{"compound": "ZnS", "space_group": "P42/mnm", "method": "HISS", "volume [Å³/atom]": 20.6, "experiment": "ZnS (8-layer polytype, P63mc): volume 19.71 Å³/atom (diffraction)"}
{"compound": "Pd3Cu5", "space_group": "Cmmm", "method": "r²SCAN", "volume [Å³/atom]": 12.9}
{"compound": "Pd5Te2", "space_group": "C2/m", "method": "r²SCAN+rVV10", "volume [Å³/atom]": 17.3}
{"compound": "Nd2MgGe2", "space_group": "P4/mbm", "method": "r²SCAN", "volume [Å³/atom]": 24.5}
{"compound": "Ti2AlC MAX phase", "space_group": "P63/mmc", "method": "optB86b-vdW", "volume [Å³/atom]": 13.8}
{"compound": "Ti2Rh4SiGe", "space_group": "Cmmm", "method": "HISS", "volume [Å³/atom]": 13.5}
{"compound": "CoP2O6", "space_group": "C2/c", "method": "r²SCAN+U", "volume [Å³/atom]": 11.9, "experiment": "volume 11.84 Å³/atom (diffraction)"}
{"compound": "MgSb2Te4", "space_group": "R-3m", "method": "r²SCAN+rVV10", "volume [Å³/atom]": 31.2}
{"compound": "hemusite (Cu6SnMoS8)", "system": "pressure: 4 GPa", "method": "PET-OMat-S+D3(BJ) (machine-learned potential)", "volume [Å³/atom]": 18.0}
{"compound": "AlB2-type LuB2", "method": "r²SCAN", "volume [Å³/atom]": 11.1, "experiment": "volume 11.26 Å³/atom (diffraction)"}
{"compound": "GeF4", "space_group": "I-43m", "system": "pressure: 4 GPa", "method": "r²SCAN+D3(BJ)", "volume [Å³/atom]": 12.7, "experiment": "GeF4 (I-43m) at ambient pressure: volume 16.50 Å³/atom (diffraction)"}
{"compound": "AlSiCN", "space_group": "P3m1", "method": "r²SCAN", "volume [Å³/atom]": 10.4}
{"compound": "CaTlInBr4", "space_group": "Cm", "method": "LDA", "volume [Å³/atom]": 31.1}
{"compound": "LaNiAgGa", "space_group": "R3m", "method": "r²SCAN+rVV10", "volume [Å³/atom]": 20.2}
{"compound": "BaSrAgGe", "space_group": "R3m", "method": "r²SCAN", "volume [Å³/atom]": 39.3}
{"compound": "MoB3", "space_group": "R-3m", "system": "+1.6% equibiaxial strain in (0001)", "method": "SCAN+rVV10", "volume [Å³/atom]": 9.3}
{"compound": "Rh2Co3", "space_group": "Fmmm", "system": "pressure: 2.5 GPa", "method": "PBEsol", "volume [Å³/atom]": 12.0}
{"compound": "Ta3W2Mo3", "space_group": "Imm2", "system": "+1% biaxial strain in the (010) plane", "method": "PBEsol", "volume [Å³/atom]": 16.4}
{"compound": "Y2Se3", "space_group": "Fddd", "method": "HSE06", "volume [Å³/atom]": 29.1}
{"compound": "YCuMgSe3", "space_group": "P21/m", "method": "r²SCAN", "volume [Å³/atom]": 21.4}
{"compound": "W", "space_group": "P63/mmc", "method": "LDA", "volume [Å³/atom]": 15.7, "experiment": "W (Im-3m): volume 15.85 Å³/atom (diffraction)"}
{"compound": "YSeO", "space_group": "Cmce", "method": "HSE06", "volume [Å³/atom]": 17.9}
{"compound": "ZrTaRu", "space_group": "I4mm", "method": "r²SCAN", "volume [Å³/atom]": 17.7}
{"compound": "N", "space_group": "P-1", "system": "-0.75% [010] uniaxial strain", "method": "rev-vdW-DF2", "volume [Å³/atom]": 20.4}